Calculated properties

When PtGe (Pnma) is measured, the formation enthalpy is -90.79 kJ/mol, or -0.4705 eV/atom (direct synthesis calorimetry). Calculations on MnP-type PtGe [Pnma] with r2SCAN yield a heat of formation of -0.47 eV/atom. Calculations on cubic InPtSr6Ba2 [Fm-3m] with r2SCAN yield a plasma frequency of 2.20 eV, an RMS Fermi velocity of 3.91 ×10⁵ m/s, a ρλ of 42.1 ×10⁻¹⁶ Ω m² and a current spin polarization of -29 %. Calculations on P63/mmc Ta2AlC(0001) on Fm-3m ZrC(100) with r2SCAN+rVV10 yield a work of separation per unit area of 3.81 J m⁻², a shortest nearest-neighbor distance across the interface of 2.22 Å and a V_CPD of 1.07 eV. Calculations on orthorhombic SnSi11 [Pmm2] with r2SCANh yield a calculated band gap of 0.81 eV. Calculations on tetragonal Be3P2 [P42/nmc] with diffusion Monte Carlo on cohesion (with LDA's fixed nodes) yield a DMC cohesive energy of 3.66 eV/atom. With PBEsol, we obtain for hexagonal SmPO4 a Hubbard-I promotion energy of an f electron into empty conduction states of 8.0 eV. Calculations on InGeTe [R-3m] with HSE06 yield a calculated minimum vertical gap between the valence and conduction bands of 0.19 eV, a density ρ of 5.29 g/cc and an E_compound − E_competing phases of 38 meV per atom. With r2SCAN, we obtain for V2RuB2 [Cmmm] a CIE 1976 lightness of 80, a CIE a* of 1, a b* of 0.00 and a chroma in the CIE L*a*b* colour space of 1. Calculations on tetragonal RuCrVTa [P4mm] with r2SCAN yield a σ_abs/V for a small spherical nanoparticle in water at λ = 400–700 nm of 8.6 μm²/μm³ and a σ_abs/V for a small spherical nanoparticle in water at λ = 700–1350 nm of 2.7 μm²/μm³. With r2SCAN, we obtain for monoclinic Fe2ScCaSi2C [Cm] a total magnetic moment per atom of 0.02 Bohr magnetons per atom. With SevenNet-l3i5 (machine-learned potential), we obtain for rhombohedral GaHf2C [R-3m] (+1.5% axial strain along [11-20] at fixed cross-section) a softest optical mode frequency at q = 0 (negative if unstable) of 101.8 cm-1. Calculations on tetragonal CuLa2Ca [P4/mmm] with r2SCAN yield a La 5d orbital occupancy per atom of 2.5, a centre of gravity of the occupied La 5d states with respect to the Fermi energy of -1.43 eV, a La 4f orbital occupancy per atom of 0.1, a centre of gravity of the occupied La 4f states with respect to the Fermi energy of -1.26 eV, a Cu 3d orbital occupancy per atom of 9.7 and a centre of gravity of the occupied Cu 3d states with respect to the Fermi energy of -3.15 eV. With r2SCAN, we obtain for tetragonal SnMgCa2 [P4/mmm] a daylight transmittance of a 10 nm film of 26 %, a hyperbolic spectral bandwidth Δ(ħω) of 0.40 eV and a mean interband ε″ (800–2500 nm) of 24. Calculations on Cu in dilute solid solution in tetragonal Au2V3 [I4/mmm] with r2SCAN (remark: it replaces Au; with a chemical potential of -0.21 eV for the replaced atom) yield an E_sol relative to the pure solute element of 0.22 eV. With r2SCAN+rVV10, we obtain for monoclinic C16H20N2 [P21/c] a bulk modulus K of 12 GPa. With r2SCAN+rVV10, we obtain for δ-NbN(100) on cubic lead selenide (100) a shortest nearest-neighbor distance across the interface of 2.87 Å. With r2SCAN, we obtain for ScRhIn2 [I4/mmm] a plasma frequency of 4.43 eV, an RMS Fermi velocity of 5.73 ×10⁵ m/s, a ρλ of 15.4 ×10⁻¹⁶ Ω m², a minimum plasma frequency of 4.28 eV, a ħω_p (max) of 4.72 eV and a product of bulk resistivity and mean free path (ρ0λ) along the optimal axis of 12.9 ×10⁻¹⁶ Ω m². With r2SCAN + SOC, we obtain for La2Te2S [Cmc21] a S (undoped, 900 K) of -445 uV/K. Calculations on Ba2Rh2Zn [Immm] with r2SCAN yield a V/N of 24.7 Å^3/atom. With r2SCAN+rVV10, we obtain for C15 ZrW2(100) on cubic magnesium selenide (100) (remark: this method failed a lab check: work of separation) a work of separation per unit area of 2.38 J m⁻². With r2SCAN, we obtain for orthorhombic AuCu2 [Cmcm] (remark: metallic, and in good metals electrons carry most of the heat) an electronic contribution to the thermal conductivity at room temperature (Wiedemann–Franz law) of 210 W m⁻¹ K⁻¹, a bulk-to-shear modulus ratio of 3.88, a speed of longitudinal sound waves of 4.02 km s⁻¹, a shear wave velocity of 1.76 km s⁻¹, a mean acoustic wave velocity of 1.99 km s⁻¹, a Debye characteristic temperature of 248 K and a theoretical minimum κL of 0.74 W m⁻¹ K⁻¹. Calculations on monoclinic C7H7MnN7O [Cc] with r2SCAN+rVV10 shifted to the HSE06 gap yield a refractive index nb at 589 nm of 1.88, a refractive index n for 589 nm light polarised at 12° to the c axis of 1.89 and an index of refraction at 589 nm along a principal axis tilted 14° from a of 2.05. Calculations on Cd on GaP(001) with r2SCAN yield an interface energy E_int of 0.76 J m⁻². With r2SCAN, we obtain for orthorhombic Pt2Ca3Ge2 [Pbcm] a total DOS at the Fermi energy calculated with SOC of 0.35 per eV per atom. Calculations on monoclinic In2ZnSe2S2 [C2] with r2SCAN+rVV10 yield an elastic constant C11 of 90.1 GPa, an elastic constant C12 of 32.9 GPa, an elastic constant C13 of 11.7 GPa, an elastic constant C22 of 56.0 GPa, an elastic constant C23 of 29.3 GPa and an elastic constant C33 of 69.4 GPa. With r2SCAN, we obtain for tetragonal ordered Sn0.125Ge0.375Si0.5 [I-42m] a density ρ of 4.11 g/cc, an E_compound − E_competing phases of 69 meV per atom and an energy of cohesion of 4.13 eV/atom. Calculations on CsH5I2O6F4 [P21/c] with HSE06 yield a calculated band gap of 5.44 eV. With r2SCAN+U shifted to the HSE06 gap, we obtain for cubic Fe5Gd3O12 [Ia-3d] a photon energy at which the direct absorption coefficient reaches 10 μm⁻¹ of 4.15 eV, an absorption coefficient at 589 nm from direct transitions of 0.00 per μm and an ideal solar cell efficiency for a 0.5 μm thick absorber with direct absorption only of 0.3 %. With r2SCAN, we obtain for orthorhombic Sn2Ni5Sr [Immm] a heat of formation of -0.07 eV/atom. Calculations on orthorhombic VMnWReTa4 [Pmm2] with r2SCAN yield a heat of formation of -0.18 eV/atom. In experiments on unstrained NbLiO3 (R3c), the smallest direct gap is 3.8 eV (single crystal, optical absorption). Calculations on rhombohedral NbLiO3 [R3c] (+0.5% (11-20) biaxial strain) with evGW@r2SCAN yield a calculated minimum direct energy gap of 5.995 eV. With r2SCAN+rVV10, we obtain for monoclinic Bi2Y6SbSe3 [C2/m] (remark: metallic, and in good metals electrons carry most of the heat) a bulk-to-shear modulus ratio of 1.66, a speed of longitudinal sound waves of 4.40 km s⁻¹, a shear wave velocity of 2.54 km s⁻¹, a mean acoustic wave velocity of 2.82 km s⁻¹, a Debye characteristic temperature of 280 K and a theoretical minimum κL of 0.59 W m⁻¹ K⁻¹.